Formula & Space group & Case & experiment & Method & Result \\
\hline
Pt$_{2}$YGe & Cmcm & - & - & DFT (r2SCAN) & formation energy per atom -1.09 eV per atom \\
Al$_{14}$Pd$_{32}$Ta$_{3}$TiZr$_{8}$ & Cmm2 & - & - & DFT (r2SCAN) & net magnetic moment μ 0.00 μB/atom \\
AgTeO$_{5}$N (100) & Pbcn & outermost layer O, subsurface O and AgTeON, from the bulk band edges & - & DFT (r2SCAN) & CBM depth below vacuum 4.27 eV \\
Ag2CdGeS2Se2 & C2 & - & - & DFT-PBEsol & bulk elastic modulus 58 GPa \\
Zr$_{2}$GeTe & R3m & - & - & DFT (r2SCAN) & formation energy per atom -0.97 eV per atom \\
RaSrBiFeO6 & F-43m & - & - & r2SCAN+U & energy separation to the next valence band of the same spin 0.54 eV \\
HfScN & P3m1 & - & - & DFT (r2SCAN) & 3d-projected electron count per Sc site in the occupied bands 1.7; DOS-weighted average of E − E$_{F}$ over occupied Sc 3d states -2.04 eV; 5d-projected electron count per Hf site in the occupied bands 2.7; DOS-weighted average of E − E$_{F}$ over occupied Hf 5d states -2.17 eV; 2p-projected electron count per N site in the occupied bands 4.1; DOS-weighted average of E − E$_{F}$ over occupied N 2p states -4.80 eV \\
hafnium trisulfide (HfS$_{3}$) & P2$_{1}$/m & strained +1.8% in shear between [100] and [010] & HfS3 (monoclinic ZrSe3-type, P21/m): smallest direct gap 2.3 eV (nanostructure, UV-vis-NIR absorption) & HSE06+D3 & calculated E$_{g}$^dir 1.927 eV; energy difference ΔE with respect to the unstrained lattice 0.758 meV per atom; stress in shear 0.666 GPa \\
Ir$_{4}$DyCsGe$_{4}$ & P4/mmm & - & - & DFT (r2SCAN) & theoretical density 10.53 g cm⁻³; formation energy with respect to competing phases 26 meV per atom; electronic DOS g(E$_{F}$) 0.38 per eV per atom \\
MnInMgCl$_{6}$ & P312 & - & - & vdW-DF2 & density of states within about 0.2 eV of the Fermi energy 0.237 states/eV per atom; spin polarisation in the vicinity of the Fermi level -20.58 %; largest local magnetic moment (spin contribution) 4.346 μB \\
C$_{8}$H$_{10}$Br$_{2}$MnN$_{4}$O$_{2}$ & C2/c & - & - & r2SCAN+rVV10 & stiffness coefficient c$_{44}$ 6.6 GPa; stiffness coefficient c$_{55}$ 7.3 GPa; stiffness coefficient c$_{66}$ 3.5 GPa; stiffness coefficient c$_{15}$ 0.8 GPa; stiffness coefficient c$_{25}$ -1.0 GPa; stiffness coefficient c$_{35}$ -2.9 GPa \\
Tl2RuBr2Cl4 & C2/m & - & - & r2SCAN+rVV10 & absolute local spin moment on Ru including SOC 1.27 μB \\